At the r2SCAN with HSE06 band edges level, Al on Si's site in LiSi2N3 in Cmc21 (remark: further charges may be stable) shows a transition level above valence band (0/-1) of 1.29 eV and a transition level below conduction band (0/-1) of 5.21 eV.
According to DFT (r2SCAN), dreyerite (bismuth vanadate) (under biaxial strain of +0.8% in the (001) plane) has a volume of 14.5 Å³ per atom. In experiments on unstrained BiVO4 (I41/amd), the volume is 14.63 Å³/atom (diffraction).
According to r2SCAN+rVV10, AgCl6RbTh in P-31c, no. 163 has a band centre from the valence band top (filled shells, Th 5f) of -1.95 eV, an electrons per atom (filled shells, Cl 3p) of 5.4 and a band centre from the valence band top (filled shells, Cl 3p) of -2.33 eV.
At the hybrid DFT (HSE06) level, the Ru(3d5/2) photoemission peak of ruthenium tetroxide (RuO4) in C2/c, no. 15 shows a binding energy from the valence band top of 282.54 eV.
At the hybrid DFT (HSE06) level, Cs3Er2HoTe6 in C2/m, no. 12 (remark: 4f levels left out) shows a theoretical band gap of 1.90 eV.
At the DFT (r2SCAN) level, LuMo6S8 in R-3, no. 148 shows an electrons per atom (filled shells, Lu 5d) of 1.7, an electrons per atom (filled shells, Lu 4f) of 14, a band centre from the Fermi level (filled shells, Lu 4f) of -5.93 eV, an electrons per atom (filled shells, Mo 4d) of 5.2, a band centre from the Fermi level (filled shells, Mo 4d) of -2.65 eV and an electrons per atom (filled shells, S 3p) of 4.5.
According to DFT (r2SCAN), the calcium-yttrium pair (Ca_Hf–Y_Hf) in monoclinic hafnium oxide in P21/c, no. 14 has a metastable transition level above valence band (-2/-3) of 0.55 eV.
At the DFT (r2SCAN) level, In2LaPd4Sr in P-6m2, no. 187 shows an electrons per atom (filled shells, La 5d) of 2.0, a band centre from the Fermi level (filled shells, La 5d) of -2.51 eV, an electrons per atom (filled shells, La 4f) of 0.2, a band centre from the Fermi level (filled shells, La 4f) of -2.42 eV, an electrons per atom (filled shells, Pd 4d) of 9.4 and a band centre from the Fermi level (filled shells, Pd 4d) of -2.99 eV.
At the DFT (r2SCAN) level, Sr3Zn7Al2 in R-3m shows a bulk modulus of 52 GPa.
According to r2SCAN with HSE06 band edges, a gallium antisite on the silicon site in BaGa2O8Si2 in C2/c, no. 15 (at (0.14, 0.07, 0.9), Wyckoff 8f) has a zero phonon line (electron capture at charge 0) of 4.03 eV, a relaxation energy (electron capture at charge 0) of 1.31 eV, a mean phonon energy (electron capture at charge 0) of 57 meV, a lower bound on the Huang Rhys factor (electron capture at charge 0) of 23.1, a classical barrier to nonradiative capture (electron capture at charge 0) of 1.41 eV and an emission peak if radiative (electron capture at charge 0) of 2.72 eV.
At the DFT (r2SCAN) level, PtRhRu6 in P-6m2, no. 187 (at the lattice parameters of RhCo6Pt) shows a bulk modulus of 636 GPa.
At the DFT (r2SCAN) level, GaN2Zr4 in Cmcm, no. 63 shows a mean Bader charge (Zr) of 1.42 e, a mean Bader charge (Ga) of -1.74 e and a mean Bader charge (N) of -1.97 e.
At the DFT (PBEsol) level, AgIn5S7Se in R3m, no. 160 shows a volume of 23.0 Å³ per atom.
According to hybrid DFT (HSE06), the (11-20) face of lithium hexafluorozirconate (Li2ZrF6) in P-31m, no. 162 (thickness t = 10.0 Å) has a surface electron affinity of 1.66 eV.
At the r2SCAN+rVV10 level, C9H15N5O3 in P-1, no. 2 shows an energy above hull of 216 meV/atom, a cohesive energy of 4.53 eV/atom and a density of 1.58 g/cm³.
At the r2SCAN with HSE06 band edges level, As on Ga's site in InGa7As8 in F-43m (site 24g at 0.0 0.25 0.25) (remark: further charges may be stable) shows a transition level above valence band (+1/0) of 0.61 eV and a transition level below conduction band (+1/0) of 0.44 eV.
According to HSE06+SOC, CdSeTeZn in Cc, no. 9 has a undoped Seebeck coefficient (best conducting, 900 K) of -539 μV/K, a undoped Seebeck coefficient (second, 900 K) of -648 μV/K and a undoped Seebeck coefficient (third, 900 K) of -693 μV/K.
At the hybrid DFT (HSE06) level, the calcium-vacancy pair (Ca_Ga–V_Ga) in beta-gallium oxide in C2/m, no. 12 (remark: Ca_Ga–v_Ga(0) can rearrange into a lower defect; Ca_Ga–v_Ga can rearrange into a lower defect) shows a metastable transition level above valence band (+1/0) of 0.38 eV and a metastable transition level below conduction band (+1/0) of 3.81 eV.
At the PET-OMat-S (machine-learned potential) level, MgHgSe2 in P-4m2 (+3.6% biaxial strain in the (001) plane, other dimensions held) shows an energy relative to the unstrained cell of 20.27 meV/atom and a mean in-plane stress, positive in tension of 2.890 GPa.
At the DFT (r2SCAN) level, Ba3O3S4V2 in P63, no. 173 shows a lattice constant a of 10.16 Å, a lattice constant c of 5.996 Å, a density of 4.272 g/cm³ and a mean distance to the nearest neighbour of 2.252 Å. Experiment gives it a = 10.166, c = 5.931 Å (293 K, diffraction).
At the DFT (r2SCAN) level, the Mössbauer hyperfine parameters of 99Ru in FeHf3Ru4 in P4/mmm, no. 123 shows a mean isomer shift against Ru metal of -0.14 mm/s.
At the hybrid DFT (HSE06) level, YScCS in P-3m1 (remark: doubtful) shows a theoretical band gap of 0.56 eV.
At the DFT (r2SCAN) level, B2Rh3Y in P6/mmm, no. 191 shows a rms displacement at 298 K (Y, c) of 0.063 Å, a rms displacement at 298 K (Y, perpendicular to c) of 0.096 Å, a rms displacement at 298 K (Rh, c) of 0.094 Å, a rms displacement at 298 K (Rh, perpendicular to c) of 0.062 Å, a rms displacement at 298 K (B, c) of 0.074 Å and a rms displacement at 298 K (B, perpendicular to c) of 0.093 Å.
At the DFT (r2SCAN) level, P7V12 in P-6, no. 174 shows a resistivity times mean free path along worst axis of 53.5 ×10⁻¹⁶ Ω m².